Simulation summary

Crystal, Symmetry, Case, experimental value, Method, Result
Na4OI2, I4/mmm, -, volume = 25.03 Å³/atom (diffraction), r2SCAN, volume 25 Å³/atom
Hf2Mn, No. 12, -, -, r2SCAN, states at the Fermi level 0.72 per eV per atom
Ba2SrCaS4, No. 65, -, -, PBEsol, elastic Debye temperature 301.0 K
Cr2TiTe6, C2/m, -, -, r2SCAN+rVV10, bulk modulus 33 GPa
Ca2InRhO6, No. 14, -, -, r2SCAN, elastic constant (C46) 3.0 GPa
Mg2SnSiAs4, No. 82, Sb-on-Sn substitution (Sb_Sn), -, r2SCAN+rVV10 with HSE06 band edges, transition level above valence band (+1/0) 1.30 eV; transition level below conduction band (+1/0) 0.59 eV; transition level above valence band (0/-1) 1.69 eV; transition level below conduction band (0/-1) 0.21 eV
LaCuZn, No. 187, -, -, r2SCAN, shear modulus 13.2 GPa; Young's modulus 37.0 GPa; Poisson ratio 0.40; density 6.86 g/cm³; hydrostatic bulk modulus 55.4 GPa; universal anisotropy index 0.38
MnIn2F6, No. 2, -, -, r2SCAN+U, mean Bader charge (Mn) 1.67 e; mean Bader charge (In) 1.56 e; mean Bader charge (F) -0.80 e
Cu2BeSiSe4, No. 121, -, -, r2SCAN, isochoric specific heat at 298 K 0.374 J/(g K)
CaPdAlSi2, I-4m2, +2.4% biaxial strain in the (100) plane, -, MS0, volume 18 Å³/atom
MgZn2TeO6, No. 15, -, -, r2SCAN, quadrupole coupling size (Zn) 18.0 MHz; highest NQR line (Zn) 5.09 MHz; field gradient Vzz (Te) -10.8 ×10²¹ V/m²; field gradient's asymmetry (Te) 0.09
CsHgGeSe3, C2/m, "neutral Se vacancy, site 4i at 0.34 0 0.14, Se-rich", -, r2SCAN+rVV10, unrelaxed formation energy 1.95 eV; change of net moment 0.0 μB
Mg2Cd3S3Te2, No. 160, -, -, SCAN0, computed band gap 1.9 eV
Rb2U3HfO12, No. 166, -, -, r2SCAN, hole mass (in the ab plane) 8.1 m_e; hole mass (along c) 0.95 m_e
LaCoRu, No. 74, -, -, r2SCAN, quadrupole coupling size (Co) 37.6 MHz; highest NQR line (Co) 8.05 MHz; field gradient Vzz (Ru) -9.38 ×10²¹ V/m²; field gradient's asymmetry (Ru) 0.81; quadrupole coupling size (Ru) 104 MHz; highest NQR line (Ru) 28.5 MHz
Ca3LaAl8, No. 160, -, -, r2SCAN, nearest neighbours (Al–Al) 2.82 Å; nearest neighbours (Ca–Al) 3.30 Å; nearest neighbours (La–Al) 3.33 Å